Calculated properties

| crystal | symmetry | case | theory | remark | volume [Å³/atom] | expt. |
|---|---|---|---|---|---|---|
| ordered GaAs0.6Sb0.4 | I-4m2 | - | r2SCAN | - | 25.1 | - |
| marcasite-type MnSb2 | Pnnm | - | PBEsol | - | 20.7 | - |
| Zr3O2 | Cmc21 | - | r2SCAN | - | 14.7 | - |
| neodymium manganite | Pnma | - | r²SCAN+U | - | 12.1 | volume 11.95 Å³/atom (diffraction) |
| KPt2In5 | Immm | - | r2SCAN | - | 24.4 | - |
| Zr3N2 | R-3m | - | PBEsol | - | 14.2 | - |
| Sr2Pd4Ga3 | Cmce | - | r2SCAN | - | 19.2 | - |
| RbCdInI6 | P312 | - | r2SCAN | - | 46.1 | - |
| FeSr3N3 | P63/m | - | r2SCAN | - | 18.9 | - |
| Mg2K2Si2O7 | P-31m | - | HSE06 | - | 11.4 | - |
| tungsten trisulfide | P4/ncc | - | HISS | - | 25.4 | - |
| Ag3SbS4 | Pmn21 | - | HSE06 | - | 24.6 | - |
| ordered BaMg0.2Zn0.8 | P4/mmm | - | r2SCAN | - | 35.4 | - |
| Ag5ScAs | P4/mmm | - | HSE06 | - | 19.7 | - |
| Ti2AlC | R-3m | - | r2SCAN | - | 13.9 | - |
| Sn4RhCo | C2/c | - | r2SCAN | - | 21.2 | - |
| Al3Cm3Si3O12N2 | C2 | - | r2SCAN | - | 11.6 | - |
| RuCaGe3 | I4mm | - | r2SCAN | - | 19.4 | - |
| ZnNa2SiTe4 | I-4 | - | SCAN0 | - | 32.2 | - |
| Zn5MnPt6 | Immm | - | r2SCAN | not the ground state | 14.3 | - |
| PuPdTlSe3 | Cmcm | - | r²SCAN+rVV10 | - | 24.9 | - |
| Ga3Zn4Mg2 | P-1 | - | r2SCAN | - | 16.8 | - |
| ZrMgN2 | R-3m | biaxial ε∥ = -3%, (0001) plane | PBEsol | - | 10.8 | - |
| In5AlB2N8 | P3m1 | at 3 GPa | PET-OMAD-S (machine-learned potential) | - | 12.2 | - |